Simulation summary

Calculations on Cr1 Ta4 W3 [P4/mmm] with r2SCAN yield a rigidity modulus of 78.2 GPa, a modulus of elasticity of 211 GPa, a Poisson's ratio of 0.35, a crystallographic density D$_{x}$ of 16.8 g/cm3, an incompressibility K of 233 GPa and an elastic anisotropy index Aᵁ of 0.16.
Calculations on α-SnS [Pnma] with r²SCAN+rVV10 yield a rigidity modulus of 21.9 GPa, a modulus of elasticity of 53.6 GPa, a Poisson's ratio of 0.23, a crystallographic density D$_{x}$ of 5.10 g/cm3, an incompressibility K of 30.6 GPa and an elastic anisotropy index Aᵁ of 1.8. Experimentally, it has a shear modulus of 23.1 GPa (at room temperature, from the speeds of sound, on a sintered polycrystal), a Young's modulus of 39.6 GPa (ultrasonic pulse echo), a Poisson's ratio of 0.251 (polycrystal, 97% dense, ultrasonic longitudinal and transverse speeds), a density of 5.197 g/cm³ (herzenbergite, GeS type, 298 K, X-ray diffraction) and a bulk modulus of 36.6 GPa (synchrotron powder XRD under pressure).
Calculations on O5 Ta2 [C2/m] with r2SCAN yield a rigidity modulus of 63.6 GPa, a modulus of elasticity of 174 GPa, a Poisson's ratio of 0.37, a crystallographic density D$_{x}$ of 7.59 g/cm3, an incompressibility K of 214 GPa and an elastic anisotropy index Aᵁ of 2.5. Measurements on O5 Ta2 (phase not stated) find a shear modulus of 58 GPa (effective C44 of textured sputtered film, surface acoustic waves), a Young's modulus of 140 GPa (deposited film), a Poisson's ratio of 0.23 (deposited film) and a density of 8.2 g/cm³ (printed as specific gravity).
With r2SCAN, we obtain for Co2 Fe1 Sn3 [Pmma] a rigidity modulus of 52.6 GPa, a modulus of elasticity of 135 GPa, a Poisson's ratio of 0.28, a crystallographic density D$_{x}$ of 8.37 g/cm3, an incompressibility K of 101 GPa and an elastic anisotropy index Aᵁ of 0.47.
Calculations on Al1 Co1 Cr1 Ir1 [F$\bar{4}$3m] with r2SCAN yield a rigidity modulus of 102 GPa, a modulus of elasticity of 266 GPa, a Poisson's ratio of 0.31, a crystallographic density D$_{x}$ of 10.8 g/cm3, an incompressibility K of 228 GPa and an elastic anisotropy index Aᵁ of 2.1.
Calculations on Bi2 Cu1 Mn1 O6 [C2] with r²SCAN+U yield a rigidity modulus of 42.0 GPa, a modulus of elasticity of 112 GPa, a Poisson's ratio of 0.34, a crystallographic density D$_{x}$ of 8.76 g/cm3, an incompressibility K of 106 GPa and an elastic anisotropy index Aᵁ of 2.4.
With r2SCAN, we obtain for Al1 Os2 Ta5 Zr4 [Amm2] a rigidity modulus of 75 GPa and a modulus of elasticity of 198 GPa.
Calculations on B2 N1 Zr2 [R$\bar{3}$m] with r2SCAN yield a rigidity modulus of 199.3 GPa and a modulus of elasticity of 472 GPa.
With r2SCAN, we obtain for Cd2 Eu1 P2 [P$\bar{3}$m1] a rigidity modulus of 37.9 GPa, a modulus of elasticity of 94.1 GPa, a Poisson's ratio of 0.24, a crystallographic density D$_{x}$ of 6.29 g/cm3, an incompressibility K of 60.2 GPa and an elastic anisotropy index Aᵁ of 0.09.
With r2SCAN, we obtain for Al1 Cu2 La1 [R$\bar{3}$m] a rigidity modulus of 27.8 GPa, a modulus of elasticity of 74.4 GPa, a Poisson's ratio of 0.34, a crystallographic density D$_{x}$ of 6.13 g/cm3, an incompressibility K of 75.6 GPa and an elastic anisotropy index Aᵁ of 1.6.
With r2SCAN, we obtain for In1 Mn8 Ta3 [P3m1] a rigidity modulus of 96.5 GPa, a modulus of elasticity of 221 GPa, a Poisson's ratio of 0.15, a crystallographic density D$_{x}$ of 10.6 g/cm3, an incompressibility K of 104 GPa and an elastic anisotropy index Aᵁ of 0.04.
Calculations on Co1 Ga1 Mn1 [I$\bar{4}$m2] with r2SCAN yield a rigidity modulus of 39 GPa and a modulus of elasticity of 105 GPa.
With r2SCAN, we obtain for Ge7 Zr10 [P$\bar{3}$1m] a rigidity modulus of 77.5 GPa, a modulus of elasticity of 194 GPa, a Poisson's ratio of 0.25, a crystallographic density D$_{x}$ of 7.09 g/cm3, an incompressibility K of 130 GPa and an elastic anisotropy index Aᵁ of 0.22.
With r2SCAN, we obtain for Ge1 Mo1 Si1 [Pnma] a rigidity modulus of 140 GPa and a modulus of elasticity of 336 GPa.
Calculations on Ga1 Ir2 La1 Ti1 [I$\bar{4}$m2] with r2SCAN yield a rigidity modulus of 19.3 GPa, a modulus of elasticity of 55.4 GPa, a Poisson's ratio of 0.44, a crystallographic density D$_{x}$ of 11 g/cm3, an incompressibility K of 142 GPa and an elastic anisotropy index Aᵁ of 1.1.
Calculations on 2H-BaMnO3 [P63/mmc] with r²SCAN+rVV10 yield a rigidity modulus of 33 GPa and a modulus of elasticity of 89 GPa.
Calculations on In4SbAs3 [P-43m] with r²SCAN+rVV10 yield a rigidity modulus of 26 GPa and a modulus of elasticity of 68 GPa.
Calculations on Br3 I4 Se1 Ta3 [P6$_{3}$mc] with r²SCAN+rVV10 yield a rigidity modulus of 18 GPa and a modulus of elasticity of 45 GPa.
Calculations on Pt1 Sc2 Sn1 [P2$_{1}$/m] with r²SCAN+rVV10 yield a rigidity modulus of 51 GPa and a modulus of elasticity of 131 GPa.
Calculations on Ag2 Pt3 [R$\bar{3}$m] with r²SCAN+rVV10 yield a rigidity modulus of 64 GPa and a modulus of elasticity of 173 GPa.
Calculations on Ag1 F11 Na1 Zr2 [P$\bar{1}$] with r2SCAN yield a rigidity modulus of 17.7 GPa, a modulus of elasticity of 44.6 GPa, a Poisson's ratio of 0.26, a crystallographic density D$_{x}$ of 3.87 g/cm3, an incompressibility K of 25.2 GPa and an elastic anisotropy index Aᵁ of 9.3.
With r2SCAN, we obtain for Al1 Mn1 Ni6 [P4/mmm] a rigidity modulus of 98 GPa and a modulus of elasticity of 250 GPa.
Calculations on Ca2IrSi [R3m] with r²SCAN+rVV10 yield a rigidity modulus of 14.1 GPa, a modulus of elasticity of 37.9 GPa, a Poisson's ratio of 0.34, a crystallographic density D$_{x}$ of 4.54 g/cm3, an incompressibility K of 34.3 GPa and an elastic anisotropy index Aᵁ of 3.9.
With r2SCAN, we obtain for Ca1 Ga5 La4 [P4/mmm] a rigidity modulus of 26.4 GPa, a modulus of elasticity of 67.7 GPa, a Poisson's ratio of 0.28, a crystallographic density D$_{x}$ of 5.95 g/cm3, an incompressibility K of 52.1 GPa and an elastic anisotropy index Aᵁ of 1.8.
With r2SCAN, we obtain for O12 Pb4 Rb7 [P$\bar{1}$] a rigidity modulus of 14 GPa and a modulus of elasticity of 36 GPa.
With r²SCAN+U, we obtain for MgAlCrO4 [Imma] a rigidity modulus of 93.6 GPa, a modulus of elasticity of 242 GPa, a Poisson's ratio of 0.29, a crystallographic density D$_{x}$ of 4.00 g/cm3, an incompressibility K of 193 GPa and an elastic anisotropy index Aᵁ of 0.75.
Calculations on Ag1 Ir4 Te8 [F$\bar{4}$3m] with r²SCAN+rVV10 yield a rigidity modulus of 14.7 GPa, a modulus of elasticity of 40.7 GPa, a Poisson's ratio of 0.38, a crystallographic density D$_{x}$ of 9.13 g/cm3, an incompressibility K of 58.7 GPa and an elastic anisotropy index Aᵁ of 0.06.
With r²SCAN+rVV10, we obtain for C$_{8}$H$_{4}$CuN$_{2}$O$_{4}$ [Pnma] a rigidity modulus of 10.1 GPa, a modulus of elasticity of 27.7 GPa, a Poisson's ratio of 0.36, a crystallographic density D$_{x}$ of 2.28 g/cm3, an incompressibility K of 30.8 GPa and an elastic anisotropy index Aᵁ of 27.
Calculations on La2OS2 [Pnma] with r2SCAN yield a rigidity modulus of 29.1 GPa, a modulus of elasticity of 75.8 GPa, a Poisson's ratio of 0.30, a crystallographic density D$_{x}$ of 5.09 g/cm3, an incompressibility K of 60.3 GPa and an elastic anisotropy index Aᵁ of 0.49.
With r2SCAN, we obtain for Cu2 Mg1 Y1 [P6$_{3}$/mmc] a rigidity modulus of 28.4 GPa, a modulus of elasticity of 75.8 GPa, a Poisson's ratio of 0.33, a crystallographic density D$_{x}$ of 5.39 g/cm3, an incompressibility K of 75.9 GPa and an elastic anisotropy index Aᵁ of 0.14.
With r²SCAN+U, we obtain for Cr3 Li2 O8 Sb1 [P6$_{3}$mc] a rigidity modulus of 89 GPa and a modulus of elasticity of 227 GPa.
Calculations on C1 Cr1 Ge1 Mn2 [I4/mcm] with r2SCAN yield a rigidity modulus of 29.2 GPa, a modulus of elasticity of 80.6 GPa, a Poisson's ratio of 0.38, a crystallographic density D$_{x}$ of 6.90 g/cm3, an incompressibility K of 111 GPa and an elastic anisotropy index Aᵁ of 52.